Computed values

Crystal	Symmetry	System	measured	Functional	Remark	Result
Cs3CeAc3S8	R-3m	-	-	r2SCAN+rVV10	-	number of 5p electrons per cesium atom in filled states 6.0; occupied Cs 5p band centre relative to the VBM -7.36 eV; number of 5d electrons per cerium atom in filled states 2.1; number of 4f electrons per cerium atom in filled states 1.0; occupied Ce 4f band centre relative to the VBM -0.37 eV; number of 6d electrons per actinium atom in filled states 1.7
Li3AmTe3	R-3	-	-	r2SCAN+rVV10	-	average volume per atom 28.3 A^3/atom
CrNiSi₂	Pnma	-	-	r2SCAN meta-GGA	-	D_calc 5.54 g cm⁻³; decomposition energy (negative if stable) 96 meV atom⁻¹; energy of cohesion 4.65 eV/atom; Fermi-level density of states 0.34 per eV per atom
Hf₃VFe₄	P4/mmm	-	-	r2SCAN meta-GGA	-	size of the spin moment per hafnium atom with spin-orbit interaction included 0.33 μB; size of the spin moment per vanadium atom with spin-orbit interaction included 1.68 μB; net spin magnetisation including spin-orbit coupling 2.50 μB per formula unit
wurtzite InP	P63mc	In on P's site	-	r2SCAN+rVV10 with HSE06 band edges	-	emission FWHM at room temperature for hole capture in charge state -1 0.22 eV
AgSb₅O₁₃	Cmcm	at a temperature of 300 K	-	r2SCAN meta-GGA	-	cubic anharmonicity of the forces at classical thermal amplitudes as a percentage of the harmonic term 14; % of heat-carrying phonon scattering from 4ph processes 17; tunnelling contribution as a percentage of thermal conductivity 14
HfTi2PdN	P4/mmm	-	-	r2SCAN meta-GGA	-	number of 5d electrons per hafnium atom in filled states 2.8; occupied Hf 5d band centre relative to EF -2.60 eV; number of 3d electrons per titanium atom in filled states 2.7; occupied Ti 3d band centre relative to EF -1.97 eV; number of 4d electrons per palladium atom in filled states 9.1; occupied Pd 4d band centre relative to EF -3.50 eV
Hf(AsO4)F	C2/m	holes	-	HSE06+SOC	The holes are so heavy that they may hop rather than move in bands, which the calculation assumes	Seebeck coefficient S at T = 900 K and doping concentration 1e+18 cm⁻³ 874 uV/K; Seebeck coefficient S at T = 900 K and doping concentration 1e+19 cm⁻³ 676 uV/K; Seebeck coefficient S at T = 900 K and doping concentration 1e+20 cm⁻³ 478 uV/K; Seebeck coefficient S at T = 900 K and doping concentration 1e+21 cm⁻³ 280 uV/K
NaI₃O₈	P4̄	point defect Liᵢ, host decomposition products as atomic reservoirs	-	r2SCAN with HSE06 band edges	further charges may be stable	defect formation energy of the +1 charge state for EF at the valence band edge -1.05 eV
Zr₅NiZn₄	P4/mmm	-	-	r2SCAN meta-GGA	metallic, and in good metals electrons carry most of the heat	Pugh's ratio B/G 2.73; longitudinal sound velocity 4.92 km s⁻¹; transverse elastic wave velocity vt 2.44 km s⁻¹; Debye-averaged speed of sound 2.74 km s⁻¹; TD 312 K; κL,min 0.80 W m⁻¹ K⁻¹
Li₂MgZnBi₂	P4̄m2	with the lattice vectors of Li₂MgZnSb₂	-	mBJ	-	calculated Eg^dir 0.783 eV
BaGe₂As₂	P4₂mc	at a temperature of 600 K	-	r2SCAN+rVV10	-	median free path of the heat carriers 28 nm; median heat-carrier speed 2.2 km s⁻¹; thermal-conductivity-weighted median phonon lifetime 12 ps
LiThPdGe2	I-4m2	-	-	r2SCAN meta-GGA	-	reflectivity (450 nm) 47 %; reflectivity (550 nm) 47 %; reflectivity (633 nm) 48 %; reflectivity (650 nm) 48 %
rutile GeO2	P42/mnm	-	-	HSE06 hybrid DFT	-	n-type DOS effective mass md* at the HSE06 level 0.28 m_e; electron Fermi-surface complexity factor calculated with the HSE06 hybrid functional 1; minimum eigenvalue of the electron effective mass tensor at the HSE06 level 0.24 m_e; me* (HSE06, heaviest direction) 0.31 m_e; assured Fermi surface complexity factor for electrons from HSE06 1; assured conduction-band density of states effective mass at the HSE06 level 0.28 m_e
non-crystalline As–Se–S (7 at.% As, 60 at.% Se and 33 at.% S)	-	-	-	r2SCAN+rVV10	a learned potential made the glass	harmonic phonon specific heat at 100 K 0.257 kJ/(kg K); harmonic phonon specific heat at 150 K 0.309 kJ/(kg K); harmonic phonon specific heat at 200 K 0.339 kJ/(kg K); harmonic phonon specific heat at 250 K 0.356 kJ/(kg K); harmonic phonon specific heat at room temperature 0.366 kJ/(kg K); harmonic phonon specific heat at 400 K 0.378 kJ/(kg K)
Sc₃Co₄Cu	R3̄m	-	-	DFT (PBEsol)	-	enthalpy of formation -0.18 eV/atom
C7H7LiO4	P21/c	S on O's site, site 4e at 0.24 0.05 0.25, in equilibrium with the phases into which the crystal would decompose	-	r2SCAN+rVV10 with HSE06 band edges	further charges may be stable	defect formation energy of the 0 charge state for EF at the valence band edge 0.36 eV
wolframite-type scandium niobate	-	-2% uniaxial deformation along [001]	unstrained ScNbO4 (monoclinic wolframite-type, P2/c): band gap 4.8 eV (powder, UV-vis diffuse reflectance)	AK13	-	calculated band-gap energy 3.78 eV
NaSnVCl₆	P3̄1c	-	-	r2SCAN+U+rVV10	-	size of the spin moment per vanadium atom with spin-orbit interaction included 1.75 μB
Ca₂RhPdGa	Imm2	-	-	DFT (PBEsol)	-	enthalpy of formation -0.68 eV/atom
RbK₂GaSb₂	Ibam	-	-	r2SCAN+rVV10	-	shortest Ga–Sb bond length 2.75 Å; shortest K–Sb bond length 3.41 Å; Rb–Rb nearest-neighbor distance 3.64 Å
V₆Fe₅Co	Immm	-	-	r2SCAN meta-GGA	metallic, and in good metals electrons carry most of the heat	Pugh's ratio B/G 1.46; longitudinal sound velocity 5.87 km s⁻¹; transverse elastic wave velocity vt 3.51 km s⁻¹; Debye-averaged speed of sound 3.89 km s⁻¹; TD 500 K; κL,min 1.3 W m⁻¹ K⁻¹
D022 titanium trialuminide	-	at a temperature of 300 K	-	r2SCAN meta-GGA	-	cubic anharmonicity of the forces at classical thermal amplitudes as a percentage of the harmonic term 13; % of heat-carrying phonon scattering from 4ph processes 18; tunnelling contribution as a percentage of thermal conductivity 1
KHg₂RuBr₈	P1̄	-	-	r2SCAN+rVV10	-	μ_0M_s 0.033 T
Ba₂GaWO₆	R3̄m	-	-	r2SCAN+U	-	net spin moment 0.10 μB per atom
Sc₅Sn₂Si₂	Cmce	-	-	r2SCAN meta-GGA	-	plasma frequency ωp 2.34 eV; RMS Fermi velocity 3.55 ×10⁵ m/s; λ × ρ0 33.2 ×10⁻¹⁶ Ω m²; smallest intraband plasma frequency 1.55 eV; plasma frequency along the direction where it is highest 2.95 eV; product of bulk resistivity and mean free path (ρ0λ) along the optimal axis 22.2 ×10⁻¹⁶ Ω m²
Cs2InCrCl6	Fm-3m	-	-	r2SCAN50	not the ground state	largest atomic spin magnetic moment 3.045 μB
MoCu₂	C2/c	-	-	r2SCAN+rVV10	-	lowest ω_opt(Γ) (< 0 if imaginary) 100.4 cm-1
YHBr2	R3m	-	-	HSE06 hybrid DFT	-	calculated band-gap energy 4.58 eV
Mn2CdZnO4	I-42m	on the lattice of Mg2CdZnO4	-	PET-OMat-S (machine-learned potential)	-	lowest ω_opt(Γ) (< 0 if imaginary) 82.12 cm-1
Cs₃Ag₂CdCl₉	P3̄m1	-	-	r2SCAN+rVV10	-	absorptive part of the interband relative permittivity at 3 eV 0.06; absorptive part of the interband relative permittivity at 5 eV 1.1
V2WRh9	R-3m	-	-	r2SCAN meta-GGA	-	absorptive part of the interband relative permittivity at 3 eV 31; absorptive part of the interband relative permittivity at 5 eV 7.4